DFT results

PBEsol gives Ti2AlN (P63/mmc) a room-temperature resistivity of 18.1 uOhm cm. As measured, Ti2AlN (P63/mmc) has a resistivity of 25 μΩ cm (ceramic).
r2SCAN predicts that CuSbS2 (Pnma) has a density ρ of 4.64 g cm⁻³ and an atomisation energy per atom of 3.36 eV/atom. In experiments on it, the density is 5.01 g/cm³ (chalcostibite, calculated from X-ray cell).
r2SCAN predicts that K6CdO4 (P6_3mc, no. 186) has a magnetic moment per atom of 0.00 Bohr magnetons per atom.
PBE gives Sr2Pb (Pnma, no. 62) an atomic volume of 39.8 A^3/atom. Measurements on it find a volume of 38.47 Å³/atom (diffraction).